Within optB86b-vdW, Ge₅Sb₂Te₅ (#8) is found to have a density of 6.14 g/cm³.

Within optB88-vdW, B1 NaCl (-1.5% (001) biaxial strain) is found to have a lowest optical phonon at the zone centre (negative if imaginary) of 165.6 cm⁻¹.

WHfO₅ (#107) was studied in DFT (PBEsol) (remark: doubtful), where its hole mass (harmonic mean over directions) equals 1.572 m_e.

TiCl₃ (#2) was studied in DFT (PBE), where its formation energy equals -1.65 eV/atom. When TiCl3 (phase not stated) is measured, the formation enthalpy is -172.3 kcal/mol (298 K, reduction equilibria).

Within r²SCAN+U, CoO (#12) is found to have a magnetic moment of 0.00 μB/atom.

BeTa₃B₅ (#38) was studied in r2SCAN meta-GGA, where its density equals 11.98 g/cm³, its energy above competing phases equals 24 meV/atom, its cohesive energy equals 7.23 eV/atom and its states at Fermi level equals 0.21 per eV per atom.

Pt (Fm-3m) (-2.4% uniaxial strain along [110], other dimensions held) was studied in DFT (PBE), where its density of states within about 0.2 eV of the Fermi level equals 1.699 states/eV per atom, its mean Fermi velocity equals 4.505 10⁵ m/s, its Drude plasma energy (mean over directions) equals 9.134 eV and its resistivity times mean free path, ρλ (mean over directions) equals 3.450 10⁻¹⁶ Ω m². In the lab, unstrained Pt (Fm-3m) shows a plasma energy of 5.15 eV (Drude fit by eye to infrared optical constants).

Within DFT (PBEsol), ZrGa3 (I4/mmm) (on the lattice of TiGa3) is found to have a resistivity times mean free path, ρλ (in the basal plane) of 14.12 10⁻¹⁶ Ω m² and a resistivity times mean free path, ρλ (along c) of 15.23 10⁻¹⁶ Ω m².

Al₆WTa (#123) (wavelength: 633, thickness: 10) was studied in r2SCAN meta-GGA, where its least plasma energy over polarisations equals 3.37 eV, its reflectance at 633 nm equals 51 %, its plasmonic quality −ε1/ε2 at 633 nm equals 0.00, its lightness L* equals 76, its redness a* equals 4 and its yellowness b* equals -3.

Within DFT (PBEsol), ZnIr₂Mg (#225) is found to have a magnetic moment of 0.00 μB/atom.

Within r2SCAN meta-GGA, V₂MgO₄ (#141) is found to have a magnetisation of 0.00 T.

AlNiGd (#189) was studied in r2SCAN meta-GGA, where its density equals 7.35 g/cm³, its cohesive energy equals 4.63 eV/atom and its states at Fermi level equals 0.62 per eV per atom.